Simulation summary

Crystal, Space group, Case, Functional, Remark, Result, observed
Ag2PbGaF8, P2/m, -, HSE06, -, maximum absolute site-projected moment within Ag spheres 0.33 Bohr magnetons; maximum absolute site-projected moment within F spheres 0.12 Bohr magnetons, -
C6H6BrCdNO3, P-1, -, r2SCAN+rVV10, -, elastic tensor component C45 -1.5 GPa; elastic tensor component C46 0.2 GPa; elastic tensor component C56 -1.6 GPa, -
AlV₆P, "Pm3̄, cubic", -, r2SCAN, -, unscreened Drude plasma frequency ħω_p 3.46 eV; energy of the lowest-lying plasmon 20.07 eV; solar absorptance αs (opaque) 38 %; VLT (10 nm film) 16 %; average interband dielectric loss factor ε″ over the 800–2500 nm band 50, -
Ta₃B₂, "P4/mbm, tetragonal", +1.5% axial strain along [100] at fixed cross-section, r2SCAN+rVV10, -, average DOS within approximately ±0.2 eV of the Fermi level 0.245 states/eV per atom, -
SnLa₂P, "Cmcm, orthorhombic", -, r2SCAN+rVV10, -, unscreened Drude plasma frequency ħω_p 2.24 eV; minimum Drude plasma frequency over polarization directions 1.66 eV; energy of the lowest-lying plasmon 12.87 eV; solar absorptance αs (opaque) 60 %; VLT (10 nm film) 36 %; spectral width of the hyperbolic regime 0.00 eV, -
Sc4CoIr, C2/c, -, r2SCAN, -, formation energy from the elements -0.49 eV/atom, -
Ca2P2Se6, P21/c, at 600 K, r2SCAN, -, "κL,a 0.55 W/(m·K); lattice thermal conductivity along the b axis 0.59 W/(m·K); phonon thermal conductivity parallel to c 0.54 W/(m·K)", -
CuSmS₂, "P2₁/c, monoclinic", -, r2SCAN, -, shear elastic modulus 44.0 GPa; Young modulus 112 GPa; lateral contraction ratio ν 0.28; volumetric mass density 5.97 g/cm³; bulk modulus 83.3 GPa; universal anisotropy index A^U 0.30, -
RhBaSbO₆, "P312, trigonal", absolute temperature 600 K, r2SCAN, -, heat-carrier mean free path (median) 8.4 nm; median speed of heat-carrying phonons 2.5 km s⁻¹; median phonon lifetime (heat-carrying modes) 4.1 ps, -
Ti6RhPt5, C2/m, -, r2SCAN, -, 3d-projected electron count per Ti site in the occupied bands 2.8; band center ε_3d − EF of occupied Ti states -2.15 eV; 4d-projected electron count per Rh site in the occupied bands 8.3; band center ε_4d − EF of occupied Rh states -2.95 eV; 5d-projected electron count per Pt site in the occupied bands 8.9; band center ε_5d − EF of occupied Pt states -4.22 eV, -
FrTaN2, I-42d, -, r2SCAN, -, E_hull 0.0 meV atom⁻¹; volumetric mass density 8.12 g/cm³; formation energy per atom including spin-orbit coupling -1.082 eV/atom, -
SnZn₅Ca₅Li, "Imm2, orthorhombic", -, AM05, -, mean atomic volume 22.1 Å³ per atom, -
MoAs₂, "C2/m, monoclinic", -, r2SCAN, -, a-axis length 9.072 Å; cell length b 3.327 Å; c 7.744 Å; volumetric mass density 8.014 g/cm³; average distance from each atom to its closest neighbor 2.545 Å; angle β between the conventional lattice vectors a and c 119.4 °, "a = 9.064, b = 3.295, c = 7.715 Å (on the paper's own axes)"
Ta₂Ca₄O₉, "P2₁/c, monoclinic", "chlorine substitutional on oxygen, 4e (0.17, 0.17, 0.55), under optimal growth conditions for forming this defect", r2SCAN with HSE06 band edges, further charges may be stable, formation energy at the VBM for charge state +1 -2.27 eV; formation energy at the VBM for charge state 0 2.54 eV, -
ZnInAlTe2Se2, P1, -, r2SCAN+rVV10 and r2SCAN, signs depend on the cell's orientation, e31 0.00 C/m²; e32 -0.01 C/m²; e33 0.00 C/m²; e34 0.01 C/m²; e35 0.01 C/m²; e36 -0.13 C/m², -
HgGe2S2, R-3m, -, r2SCAN+rVV10, -, calculated Eg^dir 0.76 eV; calculated energy gap including spin-orbit interaction 0.27 eV, -